Computed values

Mg2 Nb2 O8 Sn1 (C2/c, monoclinic) by r2SCAN meta-GGA → field gradient Vzz (Mg) 1.38 ×10²¹ V/m², field gradient's asymmetry (Mg) 0.47, quadrupole coupling size (Mg) 6.66 MHz, highest NQR line (Mg) 1.92 MHz, field gradient Vzz (Sn) -3.36 ×10²¹ V/m², field gradient's asymmetry (Sn) 0.50
Al3 Ga1 In1 P5 (R3m, rhombohedral) by DFT (PBEsol) (remark: without LO-TO splitting) → top optical phonon 460 cm-1
Al2 La1 Sc1 (P4/mmm, tetragonal) by r2SCAN meta-GGA (remark: without LO-TO splitting) → top optical phonon 258 cm-1
C5H7N11O6 (P-1, triclinic), 1 GPa by HSE06+D3(BJ) (remark: doubtful: the cell isn't fully relaxed) → calculated band gap 3.11 eV
O3 Tl1 Y1 (P63cm, hexagonal) by r2SCAN meta-GGA → density 7.61 g/cm³, energy above competing phases 5 meV/atom, cohesive energy 5.25 eV/atom
Al3 Au1 Mg1 (I4mm, tetragonal) by r2SCAN meta-GGA → energy of formation -0.25 eV/atom
ScZrCoIr (F-43m) by r2SCAN meta-GGA → permittivity at 633 nm (ε1) 11, permittivity at 633 nm (ε2) 17
L1₂-ordered Pd3Ag by r2SCAN meta-GGA → phonon-limited resistivity at 300 K 5.6 μΩ cm
Au6 La5 Sr1 (Cmmm, orthorhombic) by r2SCAN meta-GGA → mean Bader basin volume (Sr) 19.2 Å³, mean Bader basin volume (La) 22.8 Å³, mean Bader basin volume (Au) 31.7 Å³
Rb2NaTeH (P4/mmm) by HSE06 hybrid DFT → density 3.380 g/cm³, mean distance to the nearest neighbour 2.889 Å, lattice constant a 5.582 Å, lattice constant c 5.086 Å, mean distance from the Na site to its 2 nearest neighbours 2.543 Å
Mg1 Nb2 O6 (Pbcn, orthorhombic) by HSEsol → calculated least direct gap 5.30 eV, density 5.11 g/cm³, energy above competing phases -53 meV/atom; vs expt.: optical gap = 4.2 eV (single crystal, 15 K, optical absorption edge), density = 5.04 g/cm³ (columbite)
At1 Lu1 Te1 (Pmmn, orthorhombic) by r2SCAN+rVV10 → energy of formation -1.41 eV/atom
Ba1 Si1 Sr1 (Pnma, orthorhombic) by r2SCAN meta-GGA → mean on site force constant (Ba) 40 N/m, mean on site force constant (Sr) 60 N/m, mean on site force constant (Si) 54 N/m
β-FeP4 by r2SCAN meta-GGA → volume 14.5 Å³/atom; vs expt.: volume = 14.55 Å³/atom (diffraction)
Be5 Cu1 (F-43m, cubic), keeping the Be5Pd lattice by DFT (PBEsol) → phonon-limited resistivity at 300 K 9.2 μΩ cm
As1 F3 I1 (Pc, monoclinic) by r2SCAN+rVV10 → reflectance (450 nm) 18 %, reflectance (550 nm) 22 %, reflectance (633 nm) 21 %, reflectance (650 nm) 21 %
Hg1 Mg1 O2 (P63/mmc, hexagonal) by r2SCAN meta-GGA → volume 13.4 Å³/atom
Cr2 Ge1 Te6 (P-31m, trigonal) by r2SCAN+rVV10 → bulk modulus 49 GPa
Gd2 S2 Te1 (P-3m1, trigonal), 600 K by r2SCAN+rVV10 → cubic forces at classical thermal displacements percent of harmonic 27, four phonon percent of heat carrying phonons scattering 16, tunnelling percent of conductivity 6
Cs2 Ir1 O12 Te3 (C2/m, monoclinic), 300 K by r2SCAN meta-GGA → lattice thermal conductivity 3.7 W/(m K), isotopically pure lattice thermal conductivity 3.7 W/(m K), lattice thermal conductivity in 100 nm grains 2.4 W/(m K), lattice thermal diffusivity 1.7 mm²/s, isochoric heat capacity 2.16 MJ/(m³ K), heat capacity weighted anharmonic linewidth percent of frequency 2.2
Ag5 Bi1 Se5 (C2/m, monoclinic) by r2SCAN meta-GGA → mean Bader basin volume (Ag) 21.9 Å³, mean Bader basin volume (Bi) 21.5 Å³, mean Bader basin volume (Se) 25.3 Å³
Rh(100) on a BaHfN2(001) substrate by r2SCAN+rVV10 (remark: this method failed a lab check: work of separation) → work of separation 1.52 J/m²
alpha-Si3N4 (P31c) by r2SCAN meta-GGA → bulk modulus 240 GPa; vs expt.: bulk modulus = 228.5 GPa (powder, 295 K, X-ray diffraction under static compression to 48 GPa)
Fe2NiGa inverse Heusler alloy by DFT (PBEsol) → density of states within about 0.2 eV of the Fermi level 0.558 states/eV per atom, mean Fermi velocity 3.621 10⁵ m/s, spin polarisation near the Fermi level -11.55 %, largest spin moment on one atom 2.616 μB
K3RhO4 (I4/mmm) by AM05 (remark: doubtful: it includes the strain energy of another functional's geometry) → energy of formation -1.16 eV/atom
2H-WSe2, zinc at an interstitial site by r2SCAN+rVV10 with HSE06 band edges (remark: further charges may be stable) → zero phonon line (hole capture at charge 0) 0.79 eV, relaxation energy (hole capture at charge 0) 0.03 eV, emission peak if radiative (hole capture at charge 0) 0.76 eV, emission width at 300 K (hole capture at charge 0) 0.10 eV
Au1 Ga3 Sr2 (P-6m2, hexagonal) by r2SCAN meta-GGA → volume 25.8 Å³/atom
Ru2CuAl3 (P4/mmm) by TM → density of states within about 0.4 eV of the Fermi level 0.402 states/eV per atom
Ca3 Rh2 Sr2 (C2/m, monoclinic) by r2SCAN meta-GGA → plasma frequency 3.03 eV, rms Fermi velocity 4.59 ×10⁵ m/s, resistivity times mean free path 25.5 ×10⁻¹⁶ Ω m², lowest plasma frequency 2.79 eV, highest plasma frequency 3.42 eV, resistivity times mean free path along best axis 20.9 ×10⁻¹⁶ Ω m²
MgAu8Ga2 (C2/m) by r2SCAN meta-GGA (remark: doubtful: it includes the strain energy of another functional's geometry) → energy of formation -0.20 eV/atom
Cu3 Pd1 Pt2 (P4/mmm, tetragonal) by r2SCAN meta-GGA → elastic constant (C11) 288 GPa, elastic constant (C12) 148 GPa, elastic constant (C13) 182 GPa, elastic constant (C33) 211 GPa, elastic constant (C44) 97.2 GPa, elastic constant (C66) 56.2 GPa
O14 P4 Rh2 Sr1 (P-1, triclinic), 600 K by r2SCAN meta-GGA → median free path (heat carriers) 6.2 nm, median speed (heat carriers) 2.9 km/s, median lifetime (heat carriers) 2.0 ps